{"formula": "InGa2As3", "sg": "I-4m2", "xc": "GFN1-xTB (tight binding)", "V/N [Å^3/atom]": 25}
{"formula": "NiZn2Ga2", "sg": "Pn-3m", "xc": "r²SCAN", "V/N [Å^3/atom]": 16}
{"formula": "ScGaAlN3", "sg": "P3m1", "xc": "r²SCAN", "V/N [Å^3/atom]": 10}
{"formula": "beryllium (Be)", "sg": "P63/mmc, hexagonal", "xc": "GGA-PBEsol", "V/N [Å^3/atom]": 8, "expt.": "volume = 8.11 Å³/atom (diffraction)"}
{"formula": "Na2Te4O11", "sg": "Imm2, orthorhombic", "xc": "r²SCAN", "V/N [Å^3/atom]": 16}
{"formula": "Pt5InP", "sg": "P4/mmm, tetragonal", "xc": "PET-OMAD-S (machine-learned potential)", "V/N [Å^3/atom]": 16}
{"formula": "NaSrAu4", "sg": "F-43m", "xc": "r²SCAN", "V/N [Å^3/atom]": 21}
{"formula": "BaAlGe", "sg": "I41md, tetragonal", "xc": "r²SCAN", "V/N [Å^3/atom]": 28}
{"formula": "tricesium hexafluoroscandate (Cs3ScF6)", "sg": "R-3c, rhombohedral", "xc": "r²SCAN", "V/N [Å^3/atom]": 24}
{"formula": "barium metaantimonate (BaSb2O6)", "sg": "P-31m, trigonal", "xc": "r2SCAN+rVV10", "V/N [Å^3/atom]": 16, "expt.": "volume = 15.59 Å³/atom (294 K, diffraction)"}
{"formula": "ZrAl2B4", "sg": "Immm, orthorhombic", "xc": "GGA-PBEsol", "V/N [Å^3/atom]": 10}
{"formula": "Cs2PbF4", "sg": "Pbcn, orthorhombic", "xc": "r²SCAN", "V/N [Å^3/atom]": 25}
{"formula": "double perovskite Cs2BiCuCl6", "sg": "Fm-3m", "xc": "r2SCAN+rVV10", "V/N [Å^3/atom]": 28}
{"formula": "LiPdH", "sg": "P4/mmm, tetragonal", "xc": "r²SCAN", "V/N [Å^3/atom]": 10}
{"formula": "YLuSi2O7", "sg": "C2/m, monoclinic", "case": "(100) biaxial strain, ε = -0.5%", "xc": "GGA-PBEsol", "V/N [Å^3/atom]": 13}
{"formula": "γ-CuBr", "sg": "F-43m", "xc": "r²SCAN", "V/N [Å^3/atom]": 23, "expt.": "volume = 23.09 Å³/atom (diffraction)"}
{"formula": "ThRe2SiC", "sg": "Cmcm, orthorhombic", "xc": "r²SCAN", "V/N [Å^3/atom]": 16}
{"formula": "ordered Zr0.5Ti0.5Ge", "sg": "R-3m, rhombohedral", "xc": "r²SCAN", "V/N [Å^3/atom]": 19}
{"formula": "boron monophosphide (BP)", "sg": "P63/mmc, hexagonal", "xc": "GGA-PBEsol", "V/N [Å^3/atom]": 10, "expt.": "BP (F-43m): volume = 11.77 Å³/atom (diffraction)"}
{"formula": "RbTlBi2O4", "sg": "C2", "xc": "HSE06", "V/N [Å^3/atom]": 23}
{"formula": "NaAsTe2", "sg": "R-3m, rhombohedral", "xc": "r2SCAN+rVV10", "V/N [Å^3/atom]": 28}
{"formula": "Li5Pd6In5", "sg": "C2/m, monoclinic", "xc": "r2SCAN+rVV10", "V/N [Å^3/atom]": 16}
{"formula": "MnPd2O4", "sg": "I41/amd, tetragonal", "xc": "r2SCAN+U", "V/N [Å^3/atom]": 12}
{"formula": "RbIn4Bi3", "sg": "P4/mmm, tetragonal", "xc": "r2SCAN+rVV10", "V/N [Å^3/atom]": 34}
{"formula": "Hf2TiO6", "sg": "Pca21, orthorhombic", "case": "ISPIN = 1", "xc": "HSE06", "V/N [Å^3/atom]": 11}
{"formula": "Sb2SeCl", "sg": "R-3m", "xc": "r2SCAN+rVV10", "V/N [Å^3/atom]": 30}
{"formula": "Cs2CoO3", "sg": "C2, monoclinic", "xc": "r2SCAN+U", "V/N [Å^3/atom]": 24}
{"formula": "Mn2CrF6", "sg": "P42/mnm", "xc": "r2SCAN+U", "V/N [Å^3/atom]": 13}
{"formula": "CuScSe2", "sg": "P3m1, trigonal", "xc": "HSEsol", "V/N [Å^3/atom]": 20}
{"formula": "caesium auride (CsAu)", "sg": "Pm-3m, cubic", "xc": "GGA-PBEsol", "V/N [Å^3/atom]": 36, "expt.": "volume = 38.71 Å³/atom (diffraction)"}
{"formula": "β-cristobalite SiO2", "sg": "I-42d", "case": "+3% biaxial strain in the (001) plane", "xc": "non-SCC DFTB (tight binding)", "V/N [Å^3/atom]": 15, "expt.": "unstrained SiO2 (P3221): volume = 12.57 Å³/atom (diffraction)"}
{"formula": "Li2NbO2F", "sg": "P63/mmc, hexagonal", "xc": "r²SCAN", "V/N [Å^3/atom]": 9}